First-principles data

Task: estimate the r2SCAN meta-GGA result for orthorhombic F5Pd2Rb (Imma, orthorhombic).
Answer: Néel temperature 46 K, TMF 94 K, Curie–Weiss θ -55 K, spin-wave bandwidth 32 meV, maximum magnon propagation speed 13 km s⁻¹ and lowest spin-wave speed c_min 0.93 km s⁻¹

Task: estimate the r2SCAN meta-GGA result for trigonal Al2MnRh3 (P-3m1, trigonal).
Answer: nearest-neighbour bond length d(Rh–Al) 2.57 Å and nearest-neighbour bond length d(Mn–Rh) 2.60 Å

Task: estimate the r2SCAN+rVV10 result for orthorhombic CO2 (carbon dioxide) (Pbcn, orthorhombic) (at a pressure of 1.5 GPa).
Answer: mean atomic volume 12.1 Å³ per atom
As measured, CO2 (Pa-3) at ambient pressure has a volume of 14.82 Å³/atom (150 K, diffraction).

Task: estimate the r2SCAN meta-GGA result for rhombohedral InIr4Sc3 (R-3m, rhombohedral).
Answer: resistivity × MFP, worst axis 355 ×10⁻¹⁶ Ω m²

Task: estimate the r2SCAN+U+rVV10 result for hexagonal Br9Cr2Cs3 (P6_3/mmc, hexagonal).
Answer: magnetization M 0.00 Bohr magnetons per atom

Task: estimate the TASK result for tetragonal Cd8SeTe7 (P-4m2, tetragonal).
Answer: calculated Eg^dir 1.843 eV

Task: estimate the HSE06 hybrid DFT result for an Y-for-Ir substitution (YIr) in D019 Ir3Mo (1 of 18 replaced).
Answer: substitution energy 2.00 eV

Q: What does r2SCAN meta-GGA give for Na2ZnPd2O6 (C2/m)?
A: The energy above the convex hull is 0.0 meV per atom, the E_coh per atom is 3.78 eV/atom and the density is 5.40 g/cm3.

Q: What does r2SCAN meta-GGA give for the 121Sb Mössbauer spectrum of Ti6VSb (Amm2)?
A: The δIS (Sb, rel. to InSb) is 2.56 mm/s, the quadrupolar coupling constant at the Sb nucleus is -1.39 mm/s, the Vzz at the Sb nucleus is 3.16 ×10²¹ V/m² and the ηQ(Sb) is 0.69.

Q: What does r2SCAN with HSE06 band edges give for N on O's site in ZnC2O4 (P21/c) (site 4e at 0.2 0.2 0.82) (remark: further charges may be stable)?
A: The zero-phonon transition energy for electron capture by the q = 0 defect is 3.34 eV, the reorganisation energy λ for electron capture by a centre of charge 0 is 1.11 eV, the mean energy of the phonons coupled to electron capture by a center of charge 0 is 75 meV, the lower-bound estimate of the Huang–Rhys parameter S for electron trapping in charge state 0 is 14.8, the classical electron capture barrier ΔEb (initial charge 0) is 1.11 eV and the Eem (radiative e⁻ capture, initial charge 0) is 2.23 eV.

Task: estimate the r2SCAN+rVV10 result for CdTe (cadmium telluride).
Answer: average frequency weighted by the Cd partial VDOS 95 1/cm and average frequency weighted by the Te partial VDOS 107 1/cm

Q: What does r2SCAN meta-GGA give for cubic AsBa2CaO6 (Fm-3m, cubic)?
A: The absorptive part of the interband relative permittivity at 3 eV is 0.01 and the absorptive part of the interband relative permittivity at 5 eV is 0.24.